1. LiHg2BSe4 (I-4): PBE0 V/N 22.9 Å^3/atom
2. orthorhombic Sr2CdBi2 (#36): SevenNet-l3i5+D3(BJ) (machine-learned potential) (remark: doubtful: it relaxed to a cell whose proportions differ from the given one's by over 8%) V/N 33.5 Å^3/atom
3. monoclinic Ag2FeTeO6 (#14): r2SCAN+U V/N 11.4 Å^3/atom
4. Hf5TiS6 (P-62m), +1% biaxial strain in the (0001) plane: r2SCAN+SOC V/N 17.0 Å^3/atom
5. cubic FrRaHgSb (#216): DFT (r2SCAN) V/N 43.0 Å^3/atom
6. LaRuGe2Si (I4mm): DFT (r2SCAN) V/N 19.3 Å^3/atom
7. layered lithium cobalt dioxide (#166): r2SCAN+U V/N 8.0 Å^3/atom; vs expt.: volume 8.04 Å³/atom (298 K, diffraction)
8. cubic nickel(III) fluoride (#221): DFT (r2SCAN) V/N 12.7 Å^3/atom
9. monoclinic Si2GeC3 (#8): DFT-PBEsol V/N 10.9 Å^3/atom
10. rhombohedral VSn2S6 (#148): rVV10 V/N 21.8 Å^3/atom
11. LuH2Cl (R-3m): rVV10 V/N 13.6 Å^3/atom
12. cubic MgHfRuRh (#216): BEEF-vdW V/N 16.3 Å^3/atom